Calculated properties

Crystal  Space group  System  Theory  Remark  Result
GaGeSb  P-3m1  at 300 K  r2SCAN+rVV10  -  50% thermal conductivity accumulation frequency 44 cm-1; 90% thermal conductivity accumulation frequency 94 cm-1
Rb2TeCl2Br4  #87  Al on the Te site, substituted fraction x = 1/4  hybrid DFT (HSE06)  -  calculated maximum gap around the Fermi energy 2.854 eV; calculated energy of the lowest unoccupied state relative to the highest occupied state 0.000 eV
amorphous Si oxynitride with 16% N  -  -  r2SCAN+rVV10  a learned potential made the glass; the cells have voids; this method failed its lab check; its conductivities tend to be low  κAF at 600 K 1.22 W/m·K
CrTi3TaC5  R3m  Hf substituting for Ti (site 3 of 3), 1 in 12  MGGAC  -  density of states within about 0.4 eV of the Fermi energy 0.252 states/eV per atom; spin polarization ratio near the Fermi energy 39.62 %; total spin magnetic moment of the cell 9.48 μB; largest local spin magnetic moment μ_spin 2.472 μB
cobalt palladium arsenide (CoPdAs4)  #10  -  DFT (r2SCAN)  -  elastic modulus c11 209 GPa; elastic modulus c12 123 GPa; elastic modulus c13 69.4 GPa; elastic modulus c22 169 GPa; elastic modulus c23 58.0 GPa; elastic modulus c33 305 GPa
Sc4BN5  #14  -  DFT (r2SCAN)  -  calculated lowest direct bandgap 0.48 eV
InIrSe3  C2  -  r2SCAN+rVV10  -  average Bader volume per In atom 17.9 Å³; average Bader volume per Ir atom 17.3 Å³; average Bader volume per Se atom 27.6 Å³
Ag2MgSiTe4  I-42m  -  r2SCAN + SOC  The undoped crystal's own electrons and holes change the coefficient by 10 μV/K or more up to 10¹⁸ per cm³ at 900 K, and the second set's often at heavier doping and lower temperature too. Those values hang on the gap, and on giving electrons and holes the same relaxation time. r2SCAN usually makes a gap too narrow. HSE06 gives these bands a gap of 1.22 eV  Sa (undoped, 600 K) -331 μV K⁻¹; Sa (undoped, 900 K) -178 μV K⁻¹; undoped c-axis Seebeck coefficient at 600 K -171 μV K⁻¹; undoped c-axis Seebeck coefficient at 900 K 25 μV K⁻¹
magnesium vanadium nitride (MgVN2)  #166  -  BLYP  -  volume 9.7 Å^3/atom
nickel iron sulfide (NiFeS4)  #14  element: S  r2SCAN, with a core hole  -  average S 2p3/2 binding energy (core-hole method) 162.76 eV; site-to-site spread in S 2p3/2 binding energy (max − min) 0.07 eV
gallium chromium sulfide (GaCr5S8)  #8  -  hybrid DFT (HSE06)  -  calculated lowest direct bandgap 2.26 eV
Heusler AlTiCo2  #225  -  DFT (r2SCAN)  -  per-atom electron population of the occupied Co(3d) states 7.9; occupied Co 3d band centre relative to EF -2.39 eV; per-atom electron population of the occupied Ti(3d) states 3.0; occupied Ti 3d band centre relative to EF -2.55 eV; per-atom electron population of the occupied Al(3p) states 2.7; occupied Al 3p band centre relative to EF -3.55 eV
MgB2C2  #58  -  DFT (r2SCAN)  -  r.m.s. amplitude of vibration of carbon parallel to the a axis at 298 K 0.052 angstrom; C rms displacement from equilibrium along b, ⟨u_b²⟩^(1/2), at 298 K 0.080 angstrom; u_rms of C along c at 298 K 0.050 angstrom
Ge/Si(111) heterostructure with an interfacial Ge or Si atom replaced by Bi  -  2D concentration of 1.95×10¹⁴ atoms per cm²  DFT (r2SCAN)  -  energy change on moving the impurity from the main interface site to a substitutional site in the germanium interior 0.19 eV
kyawthuite (BiSbO4)  #15  at a temperature of 300 K  DFT (r2SCAN)  -  phononic part of the thermal conductivity for heat flow along the crystallographic a axis 5.5 W/m·K; κL along b 3.8 W/m·K; κ_lat (c axis) 6.0 W/m·K
Ca2PtGaO6  P21/c  at 600 K  DFT (r2SCAN)  metallic, and in good metals electrons carry most of the heat; the lattice part leaves out scattering by electrons, so may be too high  lattice component of thermal conductivity (κl) 3.2 W/m·K; isotopically pure lattice thermal conductivity 3.2 W/m·K; phonon thermal conductivity κph in grains of size 100 nm 2.7 W/m·K; lattice thermal diffusivity (D_lat) 0.93 mm²/s; isochoric volumetric heat capacity 3.46 MJ/(m³ K); heat-capacity-weighted anharmonic phonon linewidth as a percentage of frequency 4.6
CaNiGa3 intermetallic  #63  -  DFT (r2SCAN)  -  distance between the nearest nickel and gallium atoms 2.33 angstrom; distance between the nearest calcium and gallium atoms 3.02 angstrom
PbCdI4  P21/c  ion: Mn2+  a hybrid's calculation of manganese's light (HSE06 ΔSCF on r2SCAN+U's structure, scaled to measurement)  -  emission energy Eem of Mn²⁺ 2.22 eV
lanthanum nickel antimonide (LaNi4Sb2)  #136  -  DFT (r2SCAN)  -  N(EF) including spin-orbit coupling 0.81 per eV per atom
tantalum molybdenum sulfide (TaMoS)  #129  -  DFT (r2SCAN)  -  density 9.73 g/cm^3; cohesive energy (E_coh) 5.92 eV/atom; electronic DOS g(EF) 0.603 per eV per atom
Ru3Se8  R-3  -  DFT (r2SCAN)  -  average Bader charge of Ru 0.45 e; average Bader charge of Se -0.17 e
Li2Tl3Br5  Immm  -  r2SCAN + SOC  -  energy separation of the spin-split valence bands 0.00 meV; α (VB spin splitting) 0.00 eV Å; energy separation of the spin-split conduction bands 0.00 meV; conduction band spin splitting parameter αc 0.00 eV Å
magnesium vanadium oxide (Mg3V2O8)  #64  -  Meep, on r2SCAN with the gap of HSE06  -  wire-grid polarizer extinction ratio at 193 nm 26.3 dB; WGP transmission T (λ = 193 nm) 33 %
sodium mercury fluoride (NaHgF3)  #198  -  DFT (r2SCAN)  -  E_hull 20 meV per atom; cohesive energy (E_coh) 2.96 eV/atom; density 6.11 g/cm^3; heat of formation with spin-orbit effects included -2.117 eV/atom